| compound | symmetry | case | method | remark | result |
|---|---|---|---|---|---|
| rhombohedral La2MnIr3 | R-3m | Ag_Ir defect, substituted fraction x = 1/12 | hybrid DFT (HSE06) | - | density of states N(E) averaged over approximately E_F ± 0.4 eV 0.495 states/eV per atom; spin polarization P close to the Fermi level 0.70 %; net μ_spin per cell 16.62 μB; maximum atom-resolved spin moment 4.195 μB |
| Dy3Cd8 | R-3m | - | r2SCAN+rVV10 | - | second-highest principal plasma energy divided by the highest 1; solar absorptance of a flat surface 42 %; daylight transmittance at a film thickness of 10 nm 23 %; plasmonic quality factor −ε_1/ε_2 at 633 nm 0.00; optical reflectivity at a wavelength of 633 nm 52 %; reflectivity difference ΔR between polarisations at λ = 633 nm 5 points |
| rhombohedral Ca4Ag2ZnIn | R-3m | - | DFT (r2SCAN) | - | position of the reflectivity dip 550 nm; reflectivity at the dip 29 % |
| rhombohedral ordered Zr0.75Ti0.25N | R-3m | - | DFT (r2SCAN) | - | highest phonon frequency ω_max 539 cm^-1; DOS-weighted average phonon frequency ω_av 340 cm^-1; θ_D (from mean phonon frequency) 653 K; maximum phonon gap 177 cm^-1; ZPE 63.3 meV per atom; constant-volume specific heat (Cv, 298 K) 0.415 J g⁻¹ K⁻¹ |
| monoclinic AlSn4S6 | Cc | - | r2SCAN+rVV10 | - | shortest Al–S distance 2.25 Å; shortest Sn–S distance 2.48 Å |
| orthorhombic FePdPt2O6 | Cmmm | - | r2SCAN+U and HSE06 | - | highest polar longitudinal optical phonon frequency 728 cm^-1 |
| orthorhombic SrV2O4 | Pmmn | - | r2SCAN+U shifted to the HSE06 gap | - | refractive index n (λ → ∞) 2.06; optical dielectric constant 4.23; real part of the complex refractive index at 589 nm 2.16; double refraction at long wavelengths 0.251; birefringence Δn at 589 nm 0.408; threshold energy for direct absorption of 1 per micrometer 2.88 eV |
| orthorhombic Gd3O4 | Pnma | - | DFT (r2SCAN) | - | cell volume per atom 14.1 Å3/atom |
| monoclinic AgCo3(HPO4)2(PO4) | C2/c | - | r2SCAN+U | - | J_s 0.16 T |
| Hf0.6Ti0.4O1.45N0.36/GaN stack | - | - | r2SCAN with hybrid band edges | a learned potential made the glass | valence-band offset ΔE_v (barrier for holes) 0.17 eV |
| MgV2O2F6 | C2 | - | r2SCAN+U | - | Curie temperature 47 K; mean-field ordering temperature 182 K; Curie-Weiss temperature θ_CW 181 K; magnon band width 175 meV |
| ScTi2 | Cmcm | - | DFT (r2SCAN) | - | N(E_F) 0.46 per eV per atom |
| T2-MgAl2C2 | - | V_Mg defect, in the growth limit that most favours this defect | r2SCAN with HSE06 band edges | further charges may be stable | E_form at the VBM (q = +2) 4.80 eV; E_form at the VBM (q = 0) 4.23 eV; E_form at the VBM (q = -1) 4.25 eV; E_form at the VBM (q = -2) 4.35 eV |
| orthorhombic KRhPaS3 | Cmcm | - | DFT (r2SCAN) | - | real permittivity ε′ at 633 nm 4.1; optical dielectric constant (imaginary part, 633 nm) 7.3 |
| monoclinic VNi6Ir2 | C2/m | - | DFT (r2SCAN) | - | cell volume per atom 11.7 Å3/atom |
| MgMnTe4 | P21/c | - | DFT (r2SCAN) | - | shear modulus G 26 GPa; Young's modulus E 65 GPa |
| (01-12)-oriented rhombohedral Ni2AuSn4 surface | R-3m | top layer Sn, then NiSn | DFT (r2SCAN) | - | mean in-plane tensile surface stress 0.9 N/m |
| monticellite (CaMgSiO4) | Pnma | - | PBEsol ΔSCF, scaled to measurement | - | estimated lowest 4f→5d absorption energy of Ce³⁺ 3.42 eV |
| BaF | R-3m | - | DFT (r2SCAN) | - | real permittivity ε′ at 633 nm -4.1; optical dielectric constant (imaginary part, 633 nm) 6.6 |
| monoclinic BeAs2 | P21/c | - | DFT (r2SCAN) | - | Bader volume averaged over Be sites 2.7 Å³; Bader volume averaged over As sites 27.6 Å³ |
| InTi4Se8 | F-43m | - | DFT (r2SCAN) | - | V_zz(In) 0.00 ×10²¹ V/m²; V_zz(Ti) 1.42 ×10²¹ V/m²; EFG asymmetry parameter η at the Ti site 0.03; magnitude of e²qQ/h at the Ti site 8.51 MHz; highest Ti NQR frequency 1.82 MHz |
| orthorhombic Ta2NbCo6Cu3 | Immm | - | hybrid DFT (HSE06) | - | cell volume per atom 12.1 Å3/atom |
| La5Si3 on top of Si(111), with interfacial Pt | - | - | r2SCAN with HSE06 band edges | this method failed its lab check | electron Schottky barrier 0.43 eV; hole Schottky barrier 0.69 eV |
| monoclinic NaLiSb2S4 | C2 | 121Sb Mössbauer spectrum | DFT (r2SCAN) | - | average isomer shift relative to InSb -5.19 mm/s |
| orthorhombic YMo3B7 | Pnma | - | DFT (r2SCAN) | - | (ρλ)_max (worst transport axis) 31.9 ×10⁻¹⁶ Ω m² |
| (100)-oriented monoclinic ZnC4N2S4O8F12 surface | P21/c | top layer F, then F | r2SCAN+rVV10 | - | specific surface energy 0.10 J/m2 |
| orthorhombic Ca4RhCu3 | Pmm2 | - | DFT (r2SCAN) | - | cell volume per atom 23.2 Å3/atom |
| orthorhombic MgMoMn2B4 | Pmmm | - | OFR2 | - | E_form -0.31 eV per atom |
| NdTa3O9 | P21/m | - | hybrid DFT (HSE06) | 4f levels left out | theoretical smallest valence-to-conduction band separation at the same k-point 5.03 eV; theoretical energy gap including spin-orbit interaction 4.79 eV |
| amorphous O66.67Zr33.33 | - | Re_Zr defect, average over sites | hybrid DFT (HSE06) | this method missed its lab check; a learned potential made the glass | vertical charge transition level above the VBM, charge +1 to +2 1.39 eV; +1 → +2 charge transition level below the conduction band bottom, atoms fixed in the relaxed structure of charge state +1 3.81 eV; vertical charge transition level above the VBM, charge +1 to 0 4.31 eV; +1 → 0 charge transition level below the conduction band bottom, atoms fixed in the relaxed structure of charge state +1 0.90 eV; vertical charge transition level above the VBM, charge 0 to +1 1.79 eV; 0 → +1 charge transition level below the conduction band bottom, atoms fixed in the relaxed structure of charge state 0 3.41 eV |
| monoclinic Bi5GeS5 | C2/m | - | PET-OMat-S (machine-learned potential) | - | cell volume per atom 27.5 Å3/atom |
| monoclinic BeSiAsP | Cc | - | DFT (r2SCAN) | - | k²_max (thickness-shear mode) 0.4 %; maximum e_31,f 0.20 C/m²; largest energy harvesting figure of merit e_31,f²/ε 0.4 GPa |